Simulation summary

compound  symmetry  case  experimental value  method  volume [Å³/atom]
PdHf4  I4/mmm  -  -  r2SCAN  20.7
C9H6FNO2  P21/c  -  -  r²SCAN+rVV10  9.5
Fe4(PO4)3(OH)3  C2/c  -  volume = 10.53 Å³/atom (diffraction)  r²SCAN+U  10.6
YbSiTe3  R-3  -  -  r²SCAN+rVV10  32.1
Rh9MoV2  R3m  -  -  r2SCAN  13.6
Ga2CdSc2  P4/mbm  -  -  SevenNet-l3i5 (machine-learned potential)  20.1
indium bismuthide (InBi)  P4/nmm  [110] axis strained uniaxially by +1%  unstrained InBi (P4/nmm): volume = 29.88 Å³/atom (diffraction)  MACE-MPA-0 (machine-learned potential)  31.8
Ca4PBiBr2  P2/m  -  -  LDA  27.6
La2Ru3Ir  R-3m  -  -  r2SCAN  18.9
ordered Ba0.25Sr0.75InAs0.5P0.5  I4mm  1:1 superlattice  -  PET-MAD-S 1.6 (machine-learned potential)  31.0
Ni16Ca6Si7  R3m  -  -  r2SCAN  14.4
CuLi4NF2  Immm  -  -  LDA  11.2
Zn2Ni2Ca  I4/mmm  -  -  AM05  15.9
Y6As3TeSe2  C2/m  -  -  r²SCAN+rVV10  25.0
Sr9Pb3Cu6Sn6Sb2Se32  R3  -  -  r2SCAN  28.0
SmNiGe2  Cmcm  -  -  r2SCAN  18.1